Simulation summary

CuLaSeS (space group P2₁/c) / DFT (r2SCAN) / density: 5.98 g/cm³ / energy above competing phases: -24 meV/atom / cohesive energy: 4.97 eV/atom
TaBa₂TlO₆ (space group R3̄) / DFT (r2SCAN) / density: 8.39 g/cm³ / energy above competing phases: -38 meV/atom / cohesive energy: 5.79 eV/atom
CdRbSb (space group P6₃/mmc) / r2SCAN+rVV10 / density: 4.87 g/cm³ / energy above competing phases: 13 meV/atom / cohesive energy: 2.15 eV/atom
Cs₃SbS₄ (cesium thioantimonate(V)) (space group Cmc2₁) / DFT (r2SCAN) / density: 3.55 g/cm³ / energy above competing phases: 29 meV/atom / cohesive energy: 3.14 eV/atom
LaAgSn (space group P63mc) / DFT (r2SCAN) / density: 7.55 g/cm³ / energy above competing phases: -65 meV/atom / cohesive energy: 4.08 eV/atom / states at Fermi level: 0.08 per eV per atom
Au₃CsS₂ (space group P6₃/mmc) / DFT (r2SCAN) / density: 6.24 g/cm³ / energy above competing phases: 50 meV/atom / cohesive energy: 3.33 eV/atom
rock-salt yttrium monoselenide (space group Fm3̄m) / DFT-PBEsol / density: 6.050 g/cm³ / mean distance to the nearest neighbour: 2.845 Å / lattice constant a: 5.691 Å / mean distance from the Y site to its 6 nearest neighbours: 2.845 Å [experiment: a = 5.75 Å (diffraction)]
Mg2ZnBN3 (space group R3m) / r2SCAN+rVV10 / density: 3.30 g/cm³ / energy above competing phases: 6 meV/atom / cohesive energy: 4.60 eV/atom
Zr₂BiTlCl₄ (space group P6̄m2) / r2SCAN+rVV10 / density: 6.09 g/cm³ / energy above competing phases: 162 meV/atom / cohesive energy: 4.14 eV/atom / states at Fermi level: 0.34 per eV per atom
TiSiAs (space group I4/mmm) / DFT (r2SCAN) / density: 5.28 g/cm³ / energy above competing phases: 124 meV/atom / cohesive energy: 4.66 eV/atom / states at Fermi level: 0.28 per eV per atom
Hg3Te2At2 (space group R-3m) / r2SCAN+rVV10 / density: 8.08 g/cm³ / energy above competing phases: 45 meV/atom
SbOCl₂ (space group P1̄) / r2SCAN+D4 / density: 3.56 g/cm³
Ir2FeGa (space group Fm-3m) / DFT (r2SCAN) / density: 15.47 g/cm³ / energy above competing phases: -23 meV/atom / cohesive energy: 5.79 eV/atom / states at Fermi level: 0.52 per eV per atom
Lu2Hf2O7 (space group P-1), no spin / DFT (r2SCAN) / density: 9.99 g/cm³ / cohesive energy: 7.57 eV/atom [experiment: Lu2Hf2O7 (disordered fluorite, Fm-3m): density = 9.4 g/cm³ (approximate value)]
Fe₈Ge₃O₁₆ (space group Cm) / r2SCAN+U / density: 5.24 g/cm³ / energy above competing phases: 37 meV/atom
TiCo₂Sb (space group Fm3̄m) / DFT (r2SCAN) / density: 8.55 g/cm³ / energy above competing phases: 220 meV/atom / cohesive energy: 4.44 eV/atom / states at Fermi level: 0.26 per eV per atom
AlTiCu₂ (space group Fm3̄m) / DFT (r2SCAN) / density: 6.27 g/cm³ / energy above competing phases: -40 meV/atom / cohesive energy: 4.35 eV/atom / states at Fermi level: 0.40 per eV per atom
SnSr₂Se₄ (space group I4̄2d) / r2SCAN+rVV10 / density: 4.18 g/cm³ / cohesive energy: 4.08 eV/atom
lanarkite (dilead oxide sulfate) / DFT (r2SCAN) / density: 6.95 g/cm³ / energy above competing phases: -13 meV/atom / cohesive energy: 4.37 eV/atom [experiment: density = 6.92 g/cm³ (lanarkite, single crystal, flotation)]
Ti₂CAs (space group P6₃/mmc) / DFT (r2SCAN) / density: 5.72 g/cm³ / energy above competing phases: 14 meV/atom / cohesive energy: 5.97 eV/atom / states at Fermi level: 0.64 per eV per atom
NaKCl₂ (space group Pmmn) / r2SCAN+rVV10 / density: 2.11 g/cm³ / cohesive energy: 3.35 eV/atom [experiment: Na0.5K0.5Cl (alloy, Fm-3m): density = 2.0368 g/cm³ (directly measured bulk density, includes Schottky defects)]
BaRbBr₃ (space group Pnma) / r2SCAN+rVV10 / density: 3.72 g/cm³ / cohesive energy: 3.76 eV/atom
TaO₂F (tantalum dioxide fluoride) (space group Pmma), no spin / r2SCAN+rVV10 / density: 6.48 g/cm³ / cohesive energy: 6.99 eV/atom
PdHgK₂F₆ (space group Fm3̄m) / DFT (r2SCAN) / density: 4.88 g/cm³ / cohesive energy: 3.26 eV/atom